Calculated properties

Sr2AgSn3 (Fmmm) was studied in r2SCAN, where its mean atomic volume equals 31.0 Å^3/atom.
Within r2SCAN+U, Li2CoO2 (I41/acd) is found to have a mean atomic volume of 9.7 Å^3/atom.
Y2Hf2Sn2N (I4/mmm) was studied in r2SCAN, where its mean atomic volume equals 22.1 Å^3/atom.
Within PET-OMat-S+D3(BJ) (machine-learned potential), TaAs2 (C2/m) (-2% biaxial strain in the (001) plane) is found to have a mean atomic volume of 17.2 Å^3/atom.
TiRu5Al4 (P4/mmm) was studied in r2SCAN, where its mean atomic volume equals 13.5 Å^3/atom.
Within SevenNet-0 (machine-learned potential), Cd2Zn3Se3Te2 (R3m) is found to have a mean atomic volume of 28.4 Å^3/atom.
CoPd (Cmcm) was studied in r2SCAN, where its mean atomic volume equals 13.1 Å^3/atom.
Within PBEsol, Hf2Au2Al3Ga (Fmmm) is found to have a mean atomic volume of 16.8 Å^3/atom.
Within PET-OMat-S (machine-learned potential), TaV4Mo3 (P4/mmm) is found to have a mean atomic volume of 14.8 Å^3/atom.
Within r2SCAN, TaO(PO4) (P4/n) is found to have a mean atomic volume of 11.9 Å^3/atom. In experiments on TaO(PO4) (P21/c), the volume is 14.08 Å³/atom (diffraction).
Within PBEsol, Zr7ScPb8 (Cm) is found to have a mean atomic volume of 23.9 Å^3/atom.
KBaSb (P4/nmm) was studied in HSE06, where its mean atomic volume equals 49.9 Å^3/atom.
LaFeNiSi2 (I-4m2) was studied in TM, where its mean atomic volume equals 15.8 Å^3/atom.
Within r2SCAN, Au6InSb (Pmm2) (under uniaxial strain of +3% in the [100] direction) is found to have a mean atomic volume of 19.1 Å^3/atom.
SrCa4Ga2 (P21/m) was studied in r2SCAN, where its mean atomic volume equals 34.0 Å^3/atom.
Within r2SCAN, Ti2V3Fe (R-3m) is found to have a mean atomic volume of 14.0 Å^3/atom.